Computed values

Calculations on rhombohedral AlMgO4Sc (space group R3m) with AFQMC on the volume (with the RPA's size correction) yield a B_AFQMC of 172.1 GPa, a V_AFQMC of 10.77 A^3/atom and an AFQMC volume correction of 0.2 %. In the lab, AlMgO4Sc (rhombohedral YbFe2O4-type layered, R-3m) shows a bulk modulus of 143 GPa (300 K, high-pressure synchrotron powder XRD).